DFT results

| Compound | Space group | System | Functional | Volume [Å³ per atom] | experimental value |
|---|---|---|---|---|---|
| hexagonal lutetium monosulfide | P6_3/mmc | - | GGA-PBEsol | 18.9 | LuS (Fm-3m): volume 18.82 Å³/atom (diffraction) |
| tetragonal Al5CoNiRu3 | P4mm | - | PET-OMat-S (machine-learned potential) | 12.9 | - |
| orthorhombic dicopper tin trisulfide | Cmc2_1 | - | r²SCAN | 20.0 | Cu2SnS3 (Cc): volume 20.06 Å³/atom (293 K, diffraction) |
| Ta2Ru3Rh3 | Pmmm | - | r²SCAN | 14.4 | - |
| orthorhombic Fe3O6V | Ibca | - | r2SCAN+U | 10.4 | - |
| trigonal MoNbS8W2 | P3m1 | - | r2SCAN+rVV10 | 18.4 | - |
| monoclinic Al2GaInP2Sb2 | P2 | (001)-plane biaxial strain: +1.2% | HSE | 26.1 | - |
| rhombohedral Bi2KO6Sc | R3 | R3 ordered phase, 50% dissimilar pairs | HSE | 14.7 | - |
| CuHf7Zr8O32 | I-42m | - | r²SCAN | 11.1 | - |
| tetragonal P3ScY2 | I4/mmm | - | r²SCAN | 21.7 | - |
| orthorhombic sodium tetrathioarsenate | Pmn2_1 | - | r²SCAN | 26.9 | - |
| tetragonal Ba4F6O | P4_2/nmc | - | r²SCAN | 21.5 | - |
| cubic InZr7 | Fm-3m | - | r²SCAN | 23.0 | - |
| monoclinic Ag2Al2Mg | C2/m | - | LDA | 16.6 | - |
| tetragonal Bi4HfTi | I422 | - | r2SCAN+rVV10 | 24.9 | - |
| ilmenite-type MgGeO3 | R-3 | -1.5% uniaxial strain along [1-100] | r²SCAN | 9.6 | unstrained MgGeO3 (R-3): volume 9.67 Å³/atom (diffraction) |